Calculated properties

We ran DFT (r2SCAN) on GaCo$_{16}$Nb$_{16}$Ge$_{15}$ in I$\bar{4}$3m, no. 217 and found that its volume is 15.2 Å³ per atom.

When PdNbTa in P4/mbm, no. 127 (1/1 superlattice) is calculated with DFT (PBEsol), the volume is 17.0 Å³ per atom.

When RhCeSe$_{3}$ in Pnma, no. 62 is calculated with DFT (r2SCAN), the volume is 21.9 Å³ per atom.

We ran DFT (PBEsol) on Pb$_{2}$Te$_{3}$ in C2/c, no. 15 and found that its volume is 33.0 Å³ per atom.

When Sn$_{2}$NiSc$_{3}$ in Pnma, no. 62 is calculated with r²SCAN+rVV10, the volume is 20.9 Å³ per atom.

When Ga$_{5}$PdLa$_{3}$O$_{14}$ in P321, no. 150 is calculated with DFT (r2SCAN), the volume is 13.2 Å³ per atom.

We ran DFT (r2SCAN) on B2 AgSc and found that its volume is 19.9 Å³ per atom. Measurements on it find a volume of 19.86 Å³/atom (diffraction).

When AuPt$_{2}$Hf in I4/mmm, no. 139 (-1% biaxial strain parallel to (001)) is calculated with hybrid DFT (HSE06), the volume is 16.5 Å³ per atom.

We ran DFT (PBEsol) on CuAg2SnSe4 in I-4 and found that its volume is 24.7 Å³ per atom.

When Zn$_{2}$Hg$_{2}$CdS$_{5}$ in Imm2, no. 44 is calculated with PET-OMAD-S (machine-learned potential), the volume is 22.6 Å³ per atom.

When alpha-chromia is calculated with revPBE+D3, the volume is 9.6 Å³ per atom. Experimentally, Cr2O3 (R-3c) has a volume of 9.66 Å³/atom (diffraction).

We ran r²SCAN+rVV10 on HgGeS3 in P-1 and found that its volume is 23.8 Å³ per atom.

When BaMg2Ag4 in I4/mmm is calculated with DFT (PBEsol), the volume is 21.6 Å³ per atom.

We ran DFT-LDA on CdPb$_{4}$STe$_{4}$ in R$\bar{3}$m, no. 166 (uniaxial [1$\bar{1}$00] strain of +2%) and found that its volume is 29.5 Å³ per atom.

We ran DFT (r2SCAN) on TiPd7 in I4/mmm and found that its volume is 14.9 Å³ per atom.

When KAg2SbSe4 in I-42m (+0.5% biaxial strain in the (100) plane) is calculated with hybrid DFT (HSE06), the volume is 29.8 Å³ per atom.